{"formula": "C16H10BrNO3", "sg": "P-1", "xc": "r2SCAN+rVV10", "hole mass 23° off [111] [mₑ]": 2.9, "hole effective mass at 17° from the b axis [mₑ]": 4.8, "hole mass 23° off [10−1] [mₑ]": 15}
{"formula": "C5H6O6U", "sg": "P21/c, #14", "xc": "r2SCAN+rVV10", "averaged U self-IFC [N/m]": 772, "averaged H self-IFC [N/m]": 227, "averaged C self-IFC [N/m]": 825, "averaged O self-IFC [N/m]": 356}
{"formula": "CaGe2S3", "sg": "P-3m1, #164", "xc": "HSE06 hybrid DFT", "theoretical band gap Eg [eV]": 1.36}
{"formula": "CaRuRhAs2 (calcium ruthenium rhodium arsenide)", "sg": "I-4m2, #119", "xc": "r2SCAN meta-GGA", "modulus of rigidity [GPa]": 32.3, "Young's modulus E [GPa]": 85.3, "ν": 0.32, "density [g cm⁻³]": 7.06, "bulk modulus B [GPa]": 61.1, "universal anisotropic index": 4.7}
{"formula": "Cs5AgI4 (cesium silver iodide)", "sg": "I4/mmm, #139", "xc": "r2SCAN+rVV10", "density of states effective mass for electrons [mₑ]": 1.4, "300 K effective density of conduction-band states NC [cm^-3]": 4.2e+19, "energy offset of the second conduction band from the first [eV]": 0.77, "hole effective mass [mₑ]": 1.1, "hole density-of-states effective mass [mₑ]": 2.6, "hole effective density of states (Nv) at 300 K [cm^-3]": 1e+20}
{"formula": "CsAuS3", "sg": "C2/c", "xc": "r2SCAN+rVV10", "phonon cut-off frequency ν_max [cm⁻¹]": 438, "phonon band centre [cm⁻¹]": 169, "ΘD from the first moment of the phonon DOS [K]": 324, "widest phononic band gap [cm⁻¹]": 91, "ZPE [meV atom⁻¹]": 31.4, "heat capacity per unit mass at constant volume and 298 K [J g⁻¹ K⁻¹]": 0.269}
{"formula": "RbTl2F8", "sg": "C2/m", "xc": "r2SCAN meta-GGA", "ΔE_hull [meV atom⁻¹]": 6, "cohesive energy of the solid [eV atom⁻¹]": 3.13, "density [g cm⁻³]": 6.69, "SOC-corrected formation energy [eV atom⁻¹]": -2.024}
{"formula": "Sr3YIr8 intermetallic", "sg": "R3m, #160", "xc": "r2SCAN meta-GGA", "yttrium electric field gradient (Vzz) [×10²¹ V/m²]": -0.17, "ηQ(Y)": 0.00}
{"formula": "Ba3Si2 (barium silicide)", "sg": "P43212, #96", "xc": "r2SCAN meta-GGA", "theoretical Eg (direct) [eV]": 0.62}
{"formula": "CaIn6Te10 (calcium indium telluride)", "sg": "C2, #5", "xc": "r2SCAN+rVV10", "closest In–Te contact distance [Å]": 2.74, "closest Ca–Te contact distance [Å]": 3.22}
{"formula": "BaGa2GeS6", "sg": "P1, #1", "xc": "r2SCAN meta-GGA", "theoretical Eg (direct) [eV]": 3.26, "observed": "BaGa2GeS6 (alloy, R3): band gap = 3.23 eV"}
{"formula": "Co5Pt2 intermetallic", "sg": "C2/m, #12", "xc": "r2SCAN meta-GGA", "elastic constant C46 [GPa]": -3.9}
{"formula": "monazite-type PbSeO4", "xc": "HSE06, with r2SCAN's spin-orbit correction", "theoretical photodiode band gap [eV]": 4.77}
{"formula": "PdCoO2 delafossite", "case": "+0.5% strain applied along the [0001] axis", "xc": "PET-OMat-S (machine-learned potential)", "wavenumber of the lowest-lying optical phonon at the Brillouin zone centre (negative if imaginary) [cm⁻¹]": 156.6}
{"formula": "WNb2Al intermetallic", "sg": "P4/mmm, #123", "xc": "PET-OMAD-S (machine-learned potential)", "elastic modulus C44 [GPa]": 77.99, "VRH Poisson's ratio": 0.319, "longitudinal acoustic velocity (polycrystalline average) [km/s]": 5.190, "transverse sound velocity vt of the polycrystalline aggregate [km/s]": 2.674, "elastic Debye temperature θD [K]": 349.8}
{"formula": "Ca4TbO(BO3)3", "sg": "Cm, #8", "xc": "r2SCAN meta-GGA", "elastic constant C44 [GPa]": 28.4, "elastic constant C55 [GPa]": 46.5, "elastic constant C66 [GPa]": 54.5, "elastic constant C15 [GPa]": 4.5, "elastic constant C25 [GPa]": 0.4, "elastic constant C35 [GPa]": 4.6}